DFT results

1. AsMnRu [No. 129]: r²SCAN magnetic moment 0.00 μB per atom; vs measured: AsMnRu (P-62m): saturation moment per atom 1.32 μB (powder, saturation magnetization)
2. perovskite F3KV: r²SCAN (remark: not the ground state) lowest optical phonon frequency at Γ (imaginary shown as negative) 107.4 cm⁻¹
3. LiPdBi [F-43m]: r²SCAN formation enthalpy -0.41 eV per atom
4. Rb2HfCl6 [P-3m1]: r2SCAN+rVV10 maximum zone-center phonon frequency without the nonanalytic correction 339 cm⁻¹, position of the strongest Raman peak between 120 and 400 cm⁻¹ 165 cm⁻¹, Raman scattering efficiency of the strongest peak in the 120–400 cm⁻¹ range 113.2 10⁻⁹ per cm and steradian, combined scattering efficiency of all Raman peaks from 120 to 400 cm⁻¹ (longitudinal optical phonons omitted) 327.4 10⁻⁹ per cm and steradian, Raman peak area ratio A(strongest, 120–400 cm⁻¹)/A(total above 50 cm⁻¹) for non-LO modes 31 %
5. Na2MgCo3O8 [C2/m]: r2SCAN+U (remark: the magnetic order is undecided) largest atomic magnetic moment 1.01 μ_B, magnetisation μ0M 0.08 T, E(lowest non-FM order) − E(FM) -1 meV per magnetic atom
6. B3H8K [No. 63]: GW (G0W0@r2SCAN) calculated band gap 9.03 eV
7. HgPbTe2, two-dimensional (2D) nanosheet, parallel bilayer, Te-on-Te stacking: rev-vdW-DF2 calculated minimum direct band gap 0.252 eV
8. Cu4HfLu [No. 123]: r²SCAN (remark: the magnetic order is undecided) largest atomic magnetic moment 0.10 μ_B, magnetisation μ0M 0.03 T, magnitude of the spin polarization at the Fermi level 20 %, E(lowest non-FM order) − E(FM) 4 meV per magnetic atom